rigid-ion Morse (force field) run on SiO₂ (space group I4₁/amd, #141) (remark: doubtful: it relaxed to a cell whose proportions differ from the given one's by over 8%) finished: cell volume per atom = 9.0 A^3/atom [experiment: SiO2 (P3221): volume 12.54 Å³/atom (diffraction)]
PBE run on tetragonal HfO₂ finished: average electronic part of the relative permittivity = 5.024, isotropically averaged refractive index n(λ → ∞) = 2.241, refractive index difference n_e − n_o = -0.119 [experiment: HfO2 (phase not stated): electronic permittivity 4 (from refractive index squared), refractive index 1.95 (infrared)]